Calculated properties

Within r2SCAN, YbNi4B (P6/mmm) is found to have an atomic volume of 12.0 Å³ per atom.
Within MACE-MPA-0 (machine-learned potential), antiperovskite Ca3SnO (Pm-3m) (under 1 GPa) is found to have an atomic volume of 22.7 Å³ per atom. Experiment gives Ca3SnO (Pm-3m) at ambient pressure a volume of 22.59 Å³/atom (diffraction).